hexagonal La2O3 (space group P-3m1) (+2.4% biaxial strain in the (10-10) plane, other dimensions held) was studied in LAK, where its theoretical lowest direct band-gap energy E$_{dir}$ equals 4.422 eV. When La2O3 (C-form, Ia-3) is measured, the optical gap is 5.6 eV (film, onset of strong absorption, UV absorption edge).
Within HSE06+D3(BJ), C$_8$H$_6$N$_2$O$_2$Te$_4$ (space group P$\bar{1}$) (1.5 GPa) (remark: doubtful) is found to have a theoretical lowest direct band-gap energy E$_{dir}$ of 0.382 eV.
Within r²SCAN+D3(BJ), SrAl2Te4 (space group I422) (-2.25% biaxial strain in the (001) plane, other dimensions held) is found to have a theoretical lowest direct band-gap energy E$_{dir}$ of 1.956 eV.
Within hybrid DFT (HSE06), Cu$_2$CdSiSe$_2$Te$_2$ (space group C2) is found to have a theoretical lowest direct band-gap energy E$_{dir}$ of 1.362 eV.
Within GW (G0W0 from HSE06), YTeBr (space group Pmmn) (-1% biaxial strain in the (001) plane) is found to have a theoretical lowest direct band-gap energy E$_{dir}$ of 2.633 eV.
Within revPBE0, Ba3Hf2O7 (space group I4/mmm) is found to have a theoretical lowest direct band-gap energy E$_{dir}$ of 6.063 eV.
Within HISS, the (010) surface of AcCN2F (space group P21/m) (6.2 Å film) is found to have a theoretical lowest direct band-gap energy E$_{dir}$ of 5.080 eV.
Within hybrid DFT (HSE06), MgZn3S2Te2 (space group R3m) is found to have a theoretical lowest direct band-gap energy E$_{dir}$ of 1.415 eV.
AlSiP (space group P3m1) (-4.5% uniaxial strain along [0001], other dimensions held) was studied in HLE17, where its theoretical lowest direct band-gap energy E$_{dir}$ equals 2.206 eV.
Within r²SCANh, SrAg$_2$Te$_2$ (space group P$\bar{3}$m1) is found to have a theoretical lowest direct band-gap energy E$_{dir}$ of 1.903 eV.
Within hybrid DFT (HSE06), Ga$_5$P$_2$AsSb$_2$ (space group Imm2) is found to have a theoretical lowest direct band-gap energy E$_{dir}$ of 0.957 eV.
Within hybrid DFT (HSE06), Cs$_3$Ag$_2$Cl$_2$Br$_3$ (space group I4/mmm) (uniaxial strain ∥ [110]: -1%) is found to have a theoretical lowest direct band-gap energy E$_{dir}$ of 3.927 eV.
ScGaAl2N4 (space group P3m1) (+1% uniaxial strain along [0001], other dimensions held) was studied in WC, where its theoretical lowest direct band-gap energy E$_{dir}$ equals 3.046 eV.
Within DD-RSH-CAM, SnGe4O9 (space group C2) is found to have a theoretical lowest direct band-gap energy E$_{dir}$ of 5.977 eV.
Ga$_2$Al$_2$PAs$_3$ (space group Pmm2) was studied in hybrid DFT (HSE06), where its theoretical lowest direct band-gap energy E$_{dir}$ equals 2.090 eV.
Within hybrid DFT (HSE06), Sc$_2$InGaN$_4$ (space group Ima2) is found to have a theoretical lowest direct band-gap energy E$_{dir}$ of 3.080 eV.
Ga$_3$Al$_2$P$_4$Sb (space group Imm2) (+4.5% (001) biaxial strain, out-of-plane dimension fixed) was studied in MN15, where its theoretical lowest direct band-gap energy E$_{dir}$ equals 2.647 eV.
Ba2YAg5S6 (space group C2/m) (+1% biaxial strain in the (010) plane) was studied in GAM, where its theoretical lowest direct band-gap energy E$_{dir}$ equals 1.774 eV.
KNaPb$_2$Br$_6$ (space group R3) (uniaxial strain ∥ [1$\bar{1}$00]: +1.6%) was studied in DFT (r2SCAN), where its theoretical lowest direct band-gap energy E$_{dir}$ equals 3.211 eV.
Within DD-r²SCANH+SOC, Sc$_2$Se$_3$ (scandium sesquiselenide) (space group R$\bar{3}$) is found to have a theoretical lowest direct band-gap energy E$_{dir}$ of 2.060 eV. Measurements on Sc2Se3 (Fddd) find a band gap of 2.13 eV.
Within PBE0, LiSb3O4Cl2 (space group Amm2) is found to have a theoretical lowest direct band-gap energy E$_{dir}$ of 4.199 eV, a G$_{VRH}$ of 26.97 GPa, a Hill-averaged Young's modulus of 68.87 GPa, a ν (Hill average) of 0.277, a polycrystalline P-wave velocity of 4.138 km s⁻¹ and a polycrystalline transverse sound velocity of 2.299 km s⁻¹.
YTaO$_4$ (yttrium orthotantalate) (space group Cmc2$_1$) was studied in RS-DDH, where its theoretical lowest direct band-gap energy E$_{dir}$ equals 5.949 eV. As measured, YTaO4 (C2/c) has an optical gap of 5.0 eV (single crystal, absorption edge from Tauc plots of polarized transmittance).
Within CAM-B3LYP, Na2ScBiSe2S2 (space group P2/m) is found to have a theoretical lowest direct band-gap energy E$_{dir}$ of 5.195 eV.
a (11$\bar{2}$0)-oriented KCaSbI$_6$ surface (space group P312) (slab thickness = 3.9 Å) was studied in DFT (PBEsol), where its theoretical lowest direct band-gap energy E$_{dir}$ equals 1.901 eV.